Q: What does GGA-PBEsol give for Si4Ge3Sn (Cm)?
A: The cell volume per atom is 23.3 Å3/atom.

Q: What does GGA-PBEsol give for tetragonal Hg1 Mg2 Se4 Zn1 (I-42m)?
A: The cell volume per atom is 25.7 Å3/atom.

Q: What does r²SCAN give for orthorhombic Cs2 F4 Ta1 (Fmmm)?
A: The cell volume per atom is 19.9 Å3/atom.

Q: What does r²SCAN give for cubic Bi3 O6 Y1 (Ia-3)?
A: The cell volume per atom is 16.5 Å3/atom.

Task: estimate the r²SCAN result for monoclinic B4 Co1 Fe3 (Pm).
Answer: cell volume per atom 8.0 Å3/atom

Q: What does GGA-PBEsol give for TiGaAl (P-6m2)?
A: The cell volume per atom is 15.4 Å3/atom.

Task: estimate the MACE-MPA-0 (machine-learned potential) result for Cd4SnGeO8 (C2/m) (+1.5% biaxial strain in the (010) plane).
Answer: cell volume per atom 14.1 Å3/atom

Task: estimate the r²SCAN result for orthorhombic Ni2 Zn1 (Pnma).
Answer: cell volume per atom 11.2 Å3/atom

Q: What does r²SCAN give for orthorhombic Na2 O2 Pd1 (Cmc2_1)?
A: The cell volume per atom is 12.9 Å3/atom.

Task: estimate the r²SCAN result for orthorhombic F1 K3 Mo1 O4 (Pnma).
Answer: cell volume per atom 19.7 Å3/atom

Task: estimate the r²SCAN result for 6H-ZnSe (P63mc).
Answer: cell volume per atom 22.7 Å3/atom
In experiments on ZnSe (F-43m), the volume is 22.76 Å³/atom (diffraction).

Q: What does r2SCAN+rVV10 give for trigonal As2 Rb2 S6 Sn1 (P-3)?
A: The cell volume per atom is 26.6 Å3/atom.